| compound | symmetry | system | method | remark | result | observed |
|---|---|---|---|---|---|---|
| C7H12Ag3N3O6S | P-1 | - | r2SCAN+rVV10 | - | elastic constant C45 1.7 GPa; elastic constant C46 5.5 GPa; elastic constant C56 4.4 GPa | - |
| barium platinum zinc germanide (Ba2Pt6ZnGe) | C2/m | - | r²SCAN | - | ε′(633 nm) 7.2; imaginary relative permittivity (2nk) at 633 nm 20 | - |
| Al in place of Si at the interface of Ti5Si3(10-11) on Si(001) | - | 0.56×10¹⁴ per cm² | r²SCAN | another sort of site lies lower; a nearly equal site gives another shift; the contact is strongly strained; the reference site may not be converged; an idealized interface; this method failed its lab check | energy of segregation from the silicon interior to the interface -1.17 eV; dopant energy at the interface relative to that in bulk Ti5Si3 -1.77 eV | - |
| Ca-Au compound Ca7Au3 | Pbca | - | r²SCAN | - | net magnetic moment μ 0.00 μB per atom | - |
| Zr-Ir-Zn compound ZrIr2Zn | P4/mmm | - | r²SCAN | - | Fermi-level density of states 0.21 per eV per atom | - |
| K3Bi3ZrS8 | R-3m | - | r2SCAN+rVV10 | - | ΔE_hull 2 meV/atom; cohesive energy (E_coh) 3.86 eV atom⁻¹; calculated density 4.37 g/cm³; formation energy with SOC -1.053 eV atom⁻¹ | - |
| C12H17NO4 | P-1 | - | r2SCAN+rVV10 | - | average volume of carbon atoms by Bader partitioning 9.3 Å^3; average volume of hydrogen atoms by Bader partitioning 5.6 Å^3; average volume of oxygen atoms by Bader partitioning 15.6 Å^3; average volume of nitrogen atoms by Bader partitioning 11.8 Å^3 | - |
| palladium telluride (PdTe) | F-43m | - | rSCAN | - | theoretical band-gap energy 0.00 eV | PdTe (P63/mmc): band gap 0 eV (a metal, no gap) |
| aluminum plutonium chloride (Al2PuCl8) | C2/c | - | r2SCAN+rVV10 | - | enthalpy of formation -1.96 eV atom⁻¹ | - |
| triclinic tetrathiafulvalene (C6H4S4) | - | - | DD-r2SCANH | - | theoretical band-gap energy 3.58 eV | - |
| Rh-Ga compound Rh7Ga | Fm-3m | - | r²SCAN | - | Vzz(Ga) 0.00 ×10²¹ V/m² | - |
| sodium uranium zirconium selenide (NaUZrSe4) | Imma | - | r2SCAN+rVV10 | - | Vzz(Na) -0.41 ×10²¹ V/m²; asymmetry parameter of the electric field gradient at Na 0.68; Na quadrupolar coupling magnitude 1.02 MHz; maximum sodium nuclear quadrupole resonance (NQR) frequency 0.547 MHz; Vzz(Zr) -2.54 ×10²¹ V/m²; asymmetry parameter of the electric field gradient at Zr 0.89 | - |
| FeBPO6H2 | P3221 | - | r2SCAN+U | - | average volume of iron atoms by Bader partitioning 9.9 Å^3; average volume of hydrogen atoms by Bader partitioning 2.0 Å^3; average volume of boron atoms by Bader partitioning 1.2 Å^3; average volume of phosphorus atoms by Bader partitioning 2.8 Å^3; average volume of oxygen atoms by Bader partitioning 14.5 Å^3 | - |
| Mg6TeS5 | Cm | - | HSE06+D3(BJ) | - | lowest optical phonon frequency at Γ (imaginary shown as negative) 88.79 1/cm | - |
| La5O4(TeO3)2Br3 | C2/m | - | r²SCAN | - | electron DOS mass mde 3.0 m_e; effective density of states for electrons at T = 300 K 1.3e+20 cm⁻³; splitting between the lowest and second-lowest conduction bands 0.42 eV; effective hole mass 4.9 m_e; valence-band density-of-states effective mass 14 m_e; valence band effective density of states Nv at 300 K 1.3e+21 cm⁻³ | - |
| Ca-Cu-Al compound Ca2Cu3Al5 | Ibam | - | r²SCAN | - | enthalpy of formation -0.30 eV atom⁻¹ | - |